PET-OMat-S (machine-learned potential) predicts that GaMo₃C₂ (P6₃/mmc, no. 194) has a bulk modulus B of 200 GPa. r²SCAN+rVV10 gives a TiAl (110) [P4/mmm]/Co₂B (101) [I4/mcm] stack a work of interfacial separation of 4.35 J/m^2, a d_min (film–substrate) of 2.23 Å and a contact potential V_c of -0.306 eV. HSE06 gives K₂Rb₂OAt₂ (I4/mmm, no. 139) a computed E_gap of 2.02 eV. r²SCAN + SOC predicts that CaB₂C₂ (I4/mcm, no. 140) (remark: The undoped crystal's own electrons and holes change the coefficient by 10 μV/K or more up to 10¹⁸ per cm³ at 600 K and up to 10¹⁹ at 900 K, and the second set's often at heavier doping and lower temperature too. Those values hang on the gap, and on giving electrons and holes the same relaxation time. r2SCAN usually makes a gap too narrow. HSE06 gives these bands a gap of 0.98 eV) has an intrinsic Seebeck coefficient along the a axis at 600 K of 85 uV/K, an intrinsic Seebeck coefficient along the a axis at 900 K of 38 uV/K, a Seebeck tensor component S_cc at 600 K without doping of -95 uV/K and a Seebeck tensor component S_cc at 900 K without doping of -85 uV/K. r2SCAN gives the (10-10) surface of PtCu4Ga (P-3m1) (3.6 Å film) a surface formation energy of 1.55 J/m^2. r2SCAN predicts that MgIr2Al (P4/mmm) has an atomic volume of 14.0 Å³/atom. HSE06 + SOC gives electrons in Sr5CaSe6 (C2/m) a peak relaxation-time-normalized power factor at 300 K of 10 ×10¹⁰ W/(m K² s), a peak relaxation-time-normalized power factor at 600 K of 27 ×10¹⁰ W/(m K² s) and a peak relaxation-time-normalized power factor at 900 K of 47 ×10¹⁰ W/(m K² s). MACE-MPA-0 (machine-learned potential) predicts that Pb₆S₃Se₂Te (P3m1, no. 156) has a wavenumber of the lowest-lying optical phonon at the Brillouin zone centre (negative if imaginary) of 16.89 1/cm. r2SCAN predicts that YZr3Co8 (R3m) has a product of resistivity and electron mean free path along the least favourable axis of 23.4 ×10⁻¹⁶ Ω m² and a spin polarisation of the current of 30 %. r2SCAN predicts that BiCoZr₄ (P2₁/m, no. 11) has a total DOS at the Fermi energy calculated with SOC of 0.81 per eV per atom. r2SCAN gives double perovskite RuLa₂LiO₆ ((001) biaxial strain, ε = +2.4%) a largest local spin magnetic moment μ_spin of 2.024 Bohr magnetons, an optical transition energy (median) of 6.587 eV, a total energy per atom referenced to zero strain of 7.167 meV per atom and an average in-plane normal stress (+ tensile, − compressive) of 4.029 GPa. In the lab, unstrained RuLa2LiO6 (P21/c) shows an ordered moment of 2.2 μB (for Ru, give or take 0.2, by neutron diffraction). LDA gives In₂Mg₂CaN₄ (Cm, no. 8) (remark: doubtful) a directionally averaged hole effective mass (harmonic mean) of 0.487 mₑ. r²SCAN+rVV10 predicts that SnHgSrS₄ (Ama2, no. 40) has a principal component of the electric field gradient at the strontium site of -3.16 ×10²¹ V/m², an electric field gradient asymmetry η at the strontium nucleus of 0.57, a size of the Sr NMR quadrupolar coupling C_Q of 23.3 MHz, a highest Sr NQR frequency of 3.78 MHz, a principal component of the electric field gradient at the tin site of -9.15 ×10²¹ V/m² and an electric field gradient asymmetry η at the tin nucleus of 0.54. r2SCAN gives CuAg₂ (I4/mcm, no. 140) a density of states N(E) averaged over approximately E_F ± 0.2 eV of 0.291 states/eV per atom. r²SCAN+rVV10 gives amorphous Zr₀.₃₈La₀.₂₉Hf₀.₁₉Nb₀.₁₄Ox (remark: a learned potential made the glass) a mass density (ρ) of 6.409 g cm⁻³, a Young's modulus of elasticity of 117.564 GPa, an average cation coordination number of 6.668, an avg. bond length of 2.239 Å and a formation energy per atom of -3.615 eV per atom. r²SCAN+U predicts that WPb₂O₅ (C2/m, no. 12) has a shear modulus of 16 GPa and a Young's modulus of elasticity of 42 GPa.